Computed values

compound, symmetry, system, method, remark, result, lab value
ZrAuIn, No. 216, biaxially strained by -1.5% in the (111) plane, vdW-DF3-opt2, -, theoretical smallest direct gap 0.378 eV, -
HfSn2GeO8, No. 65, -, HSE, -, theoretical smallest direct gap 3.659 eV, -
Cu2ZnSiSSe3, Cm, "+1.6% biaxial strain in the (001) plane, other dimensions held", PBE0, -, "theoretical smallest direct gap 2.304 eV; energy relative to the unstrained cell 4.932 meV/atom; mean in-plane stress, positive in tension 2.314 GPa", -
α-Al4SiC4, -, +2.25% [11-20] uniaxial strain, HSE, -, theoretical smallest direct gap 2.660 eV, "unstrained Al4SiC4 (hexagonal wurtzite-type Al4SiC4, P63mc): smallest direct gap 3.2 eV (phase modulated spectroscopic ellipsometry)"
GaBP2, No. 115, pressure: 8 GPa, HSE, -, theoretical smallest direct gap 1.306 eV, -
Pb3Zn3S2Se4, No. 8, -, GGA-PBEsol, -, theoretical smallest direct gap 0.953 eV, -
ZnO (zinc oxide), No. 156, -, DD-RSH-CAM, -, theoretical smallest direct gap 3.246 eV; median energy of the optical transitions 11.34 eV, ZnO (P63mc): band gap 3.2 eV (bulk)
K2AuCuS2, No. 12, lattice fixed to that of K2AuCuSe2, DSH, -, theoretical smallest direct gap 3.611 eV, -
Sc2Al3BN6, No. 146, biaxially strained by +1% in the (0001) plane, HSE, -, theoretical smallest direct gap 4.620 eV, -
Si (silicon), -, -, LDA, -, theoretical smallest direct gap 2.536 eV, "smallest direct gap 3.35 eV (diamond structure, at Gamma point)"
C5H16N2O10P2, P-1, at 2 GPa, DD-PBE0, -, theoretical smallest direct gap 7.457 eV, -
Cs2AgAuTe2, No. 187, -, r2SCAN50, -, theoretical smallest direct gap 2.655 eV, -
SiBi4Te7, P-3m1, "+1.5% biaxial strain in the (0001) plane, other dimensions held", LC-ωPBE, -, theoretical smallest direct gap 4.820 eV, -
GeC (germanium carbide), No. 194, -3.6% [0001] uniaxial strain, LDA, -, theoretical smallest direct gap 0.337 eV, -
monoclinic lead selenate, -, -, HSE, -, theoretical smallest direct gap 5.203 eV, "band gap 4.3 eV (powder, diffuse reflectance)"
zinc-blende beryllium selenide, No. 216, "ε_biax = +1% in the (001) plane, all other strains zero", WC, -, theoretical smallest direct gap 3.890 eV, "unstrained BeSe (zincblende, F-43m): smallest direct gap 5.5 eV (direct gap at zone centre)"
NaAlSe2, No. 140, -, DD-r2SCANH, -, theoretical smallest direct gap 4.314 eV, -
Hg2Mg4SeTe5, P3m1, +1.6% uniaxial strain along [11-20], evGW@r2SCAN, -, theoretical smallest direct gap 0.816 eV, -
In4Al4P3As5, No. 8, -, HSE, -, theoretical smallest direct gap 1.684 eV, -
Sc2In2AlN5, No. 160, pressure: 8 GPa, HSE, -, theoretical smallest direct gap 3.667 eV, -
SrBePH, P3m1, -, HSEsol, -, theoretical smallest direct gap 3.059 eV, -
RbLiH2I4, I222, -, HISS, -, theoretical smallest direct gap 5.037 eV; hole mass (harmonic mean over directions) 0.782 m_e, -
Ba2SnTe3, C2/c, "+1.5% biaxial strain in the (001) plane, other dimensions held", AM05, -, theoretical smallest direct gap 1.987 eV, -
Sr2ZnPBi, No. 36, pressure: 4 GPa, EV93, doubtful: the gap is so narrow that the bands may be crossed or inverted, theoretical smallest direct gap 0.106 eV, -